DFT results

When YGe(111) [Cmcm] deposited on Ba3As2O8(01-15) [R-3m] is calculated with r2SCAN+rVV10 with HSE06 band edges (remark: this method failed a lab check: a barrier's change between two metals on one substrate), the Schottky barrier to the conduction band is 1.10 eV and the Schottky barrier to the valence band is 5.17 eV.

When orthorhombic Ag2Cs4SbP in Amm2, #38 is calculated with r2SCAN+rVV10, the shear elastic modulus is 6.4 GPa, the Young's modulus of elasticity is 17.4 GPa, the Poisson ratio is 0.35, the crystal density is 4.99 g/cc, the hydrostatic bulk modulus is 18.8 GPa and the elastic anisotropy (universal index) is 4.4.

We ran r2SCAN meta-GGA on orthorhombic Sn13Y5 in Immm, #71 and found that its real part ε_1 of the complex permittivity for 633 nm light is -9.1 and its imaginary part of the relative permittivity at 633 nm is 24.

We ran HSE06 hybrid DFT on Ti5WMn4 in P4/mmm and found that its minimum optical phonon frequency ω_min at the Γ point (imaginary modes negative) is -89.26 cm^-1.

When tetragonal YRb3F6 in I4/mmm, #139 is calculated with HSE06 hybrid DFT, the calculated minimum direct band gap is 7.00 eV and the calculated band gap with SOC is 6.97 eV.

We ran r2SCAN meta-GGA on orthorhombic AlZnLa2 in Pmm2, #25 and found that its Bader volume averaged over La sites is 25.2 Å³, its Bader volume averaged over Zn sites is 25.9 Å³ and its Bader volume averaged over Al sites is 28.2 Å³.

We ran r2SCAN meta-GGA on triclinic RuCr2Se4 in P-1, #2 and found that its T_MF is 1070 K, its paramagnetic Curie temperature θ_p is -928 K, its magnon energy bandwidth is 345 meV and its speed of the fastest magnons is 70 km s⁻¹.

When AgCd2GaS4 in I-42m is calculated with r2SCAN meta-GGA, the average Ag vibrational frequency ω_av is 67 cm^-1, the average Cd vibrational frequency ω_av is 98 cm^-1, the average Ga vibrational frequency ω_av is 181 cm^-1 and the average S vibrational frequency ω_av is 256 cm^-1.

When triclinic As2Se2Cl in P-1, #2 is calculated with r2SCAN+rVV10 shifted to the HSE06 gap, the refractive index at 589 nm at 11° to the c axis is 2.79, the n(589 nm) at 27° from the a axis is 3.02 and the principal refractive index at 589 nm (36° from b) is 3.23.

When triclinic GaIn3Mg in P-1, #2 is calculated with r2SCAN meta-GGA (remark: metallic, and in good metals electrons carry most of the heat), the bulk/shear modulus ratio is 3.17, the longitudinal wave speed c_L is 3.17 km s⁻¹, the transverse wave speed c_T is 1.50 km s⁻¹, the mean sound velocity v_m is 1.68 km s⁻¹, the Debye temperature T_D is 175 K and the κ_L,min is 0.42 W/(m K).

When tetragonal zinc aluminum sulfide in I-4, #82 is calculated with r2SCAN meta-GGA, the calculated band gap is 3.67 eV. Experimentally, ZnAl2S4 (spinel, Fd-3m) has a band gap of 3.42 eV.

When Sr2Ir2InSn3 in Cm is calculated with r2SCAN meta-GGA, the imaginary part of the interband dielectric function at 3 eV is 11 and the imaginary part of the interband dielectric function at 5 eV is 6.8.

When hexagonal MnOHBr in P6_3mc, #186 is calculated with r2SCAN+U+rVV10, the minimum O–H interatomic distance is 0.97 Å, the minimum Mn–O interatomic distance is 2.19 Å and the minimum H–Br interatomic distance is 2.70 Å.

We ran r2SCAN meta-GGA on monoclinic Ga2Zn2Cu5 in C2/m, #12 and found that its ρ × λ (worst axis) is 13.1 ×10⁻¹⁶ Ω m².

We ran r2SCAN meta-GGA on hexagonal IrY6Si2 in P-62m, #189 and found that its plasma frequency is 1.94 eV, its v_F,rms is 2.56 ×10⁵ m/s, its bulk resistivity × electron mean free path is 36.1 ×10⁻¹⁶ Ω m², its minimum unscreened plasma frequency is 1.67 eV, its Drude plasma energy (maximum over directions) is 2.39 eV and its ρ × λ (best axis) is 24.7 ×10⁻¹⁶ Ω m².

When tetragonal strontium thioindate in I422, #97 is calculated with DD-r2SCANH, the calculated E_g (direct) is 3.963 eV.

When monoclinic NiCoMn6P8 in Cm, #8 is calculated with HSE06 hybrid DFT, the calculated band gap is 0.00 eV.

We ran r2SCAN meta-GGA on monoclinic ordered ZnTe0.5S0.5 in Cm, #8 and found that its maximum e_33 over all directions is 0.07 C/m², its maximum longitudinal piezoelectric strain coefficient is 0.7 pC/N, its highest piezoelectric d constant for shear deformation is 1.0 pC/N, its hydrostatic d coefficient magnitude is 0.7 pC/N, its largest longitudinal piezoelectric voltage constant is 7.8 mV m/N and its maximum piezoelectric coupling k² for the thickness mode is 0.1 %.

When triclinic C18H8B2N4O4 in P-1, #2 (at 3 GPa) is calculated with r2SCAN+D3(BJ) (remark: doubtful: two programs disagree under rVV10), the effective mass of electrons is 2.06 m_0.

When orthorhombic disilver tungstate in Pnn2, #34 is calculated with BEEF-vdW, the calculated minimum direct band gap is 1.94 eV. Experiment gives it an optical gap of 3.22 eV (at an unstated temperature, on a commercial sample).

We ran r2SCAN meta-GGA on orthorhombic OsCoGd in Imma, #74 and found that its Gd spin moment magnitude (with SOC) is 7.22 μ_B, its Co spin moment magnitude (with SOC) is 1.71 μ_B, its Os spin moment magnitude (with SOC) is 0.41 μ_B and its net μ_spin (SOC) is 5.54 μB per formula unit.

We ran BEEF-vdW on an interstitial H atom in hexagonal Ni3Pr7 in P6_3mc, #186 (remark: 4f moments left out) and found that its binding energy E_b of one inserted H atom is 0.55 eV, its ΔV_rel(H_i) is 5.3 Å³ and its net cell magnetic moment change ΔM for one added H atom is 0.00 μ_B.

We ran HSE06 hybrid DFT on Ti4Hf3C3N4 in I4mm and found that its DOS within ~0.4 eV of E_F is 0.245 states/eV per atom.

When orthorhombic AgVO5Se in Pbcm, #57 is calculated with r2SCAN meta-GGA, the pressure derivative of the band gap is -90.4 meV/GPa, the calculated hydrostatic deformation potential of the gap (dE_g/dlnV) is 3.88 eV, the calculated volume deformation potential of the minimum direct band gap is 3.89 eV and the hydrostatic bulk modulus is 42.9 GPa.

We ran r2SCAN with HSE06 band edges on a Se interstitial in cubic ordered Mg0.125Zn0.875Se in F-43m, #216 (in the growth that favours it most) and found that its E_form (E_F at midgap) is 2.23 eV.

When Mg4As2Te in P63/mmc is calculated with HSE06+D3, the formation energy is -0.83 eV atom⁻¹.

We ran a dielectric-dependent hybrid with spin–orbit coupling on the interface of KTaO3 with SrZrO3 on PrScO3(001) and found that its valence-band offset (first layer minus the second layer) is 0.404 eV, its calculated band gap of the first layer is 3.677 eV and its calculated band gap of the second layer is 5.876 eV.

When rhombohedral NiHgO3 in R-3, #148 is calculated with r2SCAN meta-GGA, the volume is 11.4 A^3/atom.

We ran DFT (PBEsol) on a neutral Rh-on-Ag antisite defect in rhombohedral RhAg2Cl6 in R-3, #148 (36-atom cell, from the pure elements) (remark: doubtful: it includes the strain energy of another functional's geometry) and found that its ΔE_f is -0.71 eV.

When tetragonal AlMg2AgTe4 in I-42m, #121 is calculated with r2SCAN+rVV10, the average Ag vibrational frequency ω_av is 74 cm^-1, the average Mg vibrational frequency ω_av is 230 cm^-1, the average Al vibrational frequency ω_av is 282 cm^-1 and the average Te vibrational frequency ω_av is 101 cm^-1.

When orthorhombic NiZnF4 in Cmmm, #65 is calculated with r2SCAN+U shifted to the HSE06 gap, the RI (long-wavelength limit) is 1.53, the optical permittivity ε_opt is 2.34, the optical constant n at 589 nm is 1.54, the zero-frequency electronic birefringence Δn(0) is 0.029, the optical birefringence at 589 nm is 0.030 and the Abbe number V_d is 74.

We ran HSE06 hybrid DFT on AgMg(CO3)2 in P-1 and found that its max abs(m) in Ag atomic spheres is 0.54 μ_B.